DFT results

L11 AgPt (R3̄m); r²SCAN; volume: 16.0 Å³/atom
ZnCo₆Fe (P6̄m2); r²SCAN; interband ε2 (0.5 eV): 133; interband ε2 (0.75 eV): 51; interband ε2 (1 eV): 39; interband ε2 (1.25 eV): 28; interband ε2 (1.5 eV): 26; interband ε2 (2 eV): 26
Ga8P3As5 (P2); HISS; computed widest gap near the Fermi level: 2.283 eV; computed gap between filled and empty levels: 2.283 eV
Cs3PdCl7 (P4/mbm); r²SCAN+rVV10; electron effective mass: 5.80 m_e
cubic Mo₃Al₂C(100)/monoclinic LuTaO₄(111̄); r²SCAN+rVV10 with HSE06 band edges (remark: this method failed a lab check: a barrier's change between two metals on one substrate); electron barrier: 1.28 eV; hole barrier: 4.43 eV
RuTaAs (F4̄3m), biaxial ε∥ = -1.5%, (111) plane; GW (G0W0 from r²SCAN); computed smallest direct gap: 1.553 eV
monolayer MoSe2 on VN(100); r²SCAN+rVV10; unrelaxed work of separation: 0.650 J/m²; spacing: 2.907 Å; work function of the contact: 3.787 eV; change of vacuum level on adding the sheet: 0.392 eV
PtPdZr₄ (Cmmm); r²SCAN; absorption of a small sphere in water (400 to 700 nm): 14 μm²/μm³; absorption of a small sphere in water (700 to 1350 nm): 4.0 μm²/μm³
MoTa₂O₇ (Cm); r²SCAN+U; formation energy: -2.79 eV/atom
Sn4GeS5Se5, sheet; PBEsol (remark: doubtful); ionization potential: 6.22 eV
KCsGe₂F₆ (Pm); SevenNet-l3i5+D3(BJ) (machine-learned potential); bulk modulus: 15 GPa
IrTiGe (F4̄3m); PET-OMAD-S (machine-learned potential); Poisson's ratio (Hill average): 0.427; longitudinal speed of sound in a polycrystal: 4.414 km/s; transverse speed of sound in a polycrystal: 1.577 km/s; elastic Debye temperature: 207.2 K [experimental value: IrTiGe (Pnma): Debye temperature 399 K (polycrystal, calorimetric, T^3 term of low-temperature specific heat)]
alpha-PtO₂ (P3̄m1); GW (G0W0 from r²SCAN); computed least direct gap: 3.35 eV; quasiparticle weight at valence top: 0.74; quasiparticle weight at conduction bottom: 0.76; computed band gap with spin-orbit coupling: 2.79 eV; computed least direct gap with spin-orbit coupling: 3.32 eV [experimental value: PtO2 (P-3m1): band gap 1.3 eV (film, optical)]
Sn₄CdTe₅ (P3m1), start: r²SCAN; G0W0 from r²SCAN; least direct gap by G0W0 from r2SCAN: 0.87 eV; excess of the least direct gap over the band gap by G0W0 from r2SCAN: 0.00 eV
Pd8GaAl2 (Immm); r²SCAN; field gradient Vzz (Ga): 1.89 ×10²¹ V/m²; field gradient's asymmetry (Ga): 0.26; quadrupole coupling size (Ga): 7.82 MHz; highest NQR line (Ga): 3.95 MHz; field gradient Vzz (Al): 0.36 ×10²¹ V/m²; field gradient's asymmetry (Al): 0.09
chalcopyrite LiInTe2 (I-42d), carriers: electrons; full matrix elements in PBEsol, on HSE06's bands; electron mobility from full matrix elements: 300 cm²/(V s)
AuLaSrTe₂S (Cmcm); r²SCAN+rVV10; electron effective mass: 0.43 m_e
B₄O₃N₂ (Cmcm), (001) surface; r²SCAN; surface energy: 0.05 J/m2
Li2InAlSeS3 (P1), -1.6% biaxial strain in the (001) plane; r²SCAN (remark: without LO-TO splitting); highest zone-center phonon: 429 cm-1
SrBr₂ (P3̄m1); r²SCAN+rVV10; volume: 36.6 Å³/atom [experimental value: SrBr2 (P4/n): volume 32.22 Å³/atom (diffraction)]
Ni3In4 (C2/m); r²SCAN; density: 8.43 g/cm³; energy above competing phases: 89 meV/atom; cohesive energy: 3.50 eV/atom; states at Fermi level: 0.48 per eV per atom
cubic CsPbBr₃(110) on a cubic ZnCr₂O₄(110) substrate, lattice match 2; r²SCAN+rVV10 with HSE06 band edges; valence offset (film less substrate): 1.52 eV; conduction offset (film less substrate): -1.71 eV
Pd₂IrRh (R3m); r²SCAN; unscreened plasma energy of free electrons: 6.23 eV; least unscreened plasma energy over polarisations: 5.61 eV; plasmonic quality −ε1/ε2 at 633 nm: 0.71; sunlight absorbed by an opaque piece: 22 %; daylight through a 10 nm film: 14 %; width of hyperbolic range: 0.00 eV
Cd₂BaSb₂ (P3̄m1); r²SCAN+rVV10; electrons per atom (filled shells, Ba 5p): 6.0; band centre from the valence band top (filled shells, Ba 5p): -13.81 eV; electrons per atom (filled shells, Cd 4d): 10; band centre from the valence band top (filled shells, Cd 4d): -9.05 eV; electrons per atom (filled shells, Sb 5s): 1.8; band centre from the valence band top (filled shells, Sb 5s): -9.18 eV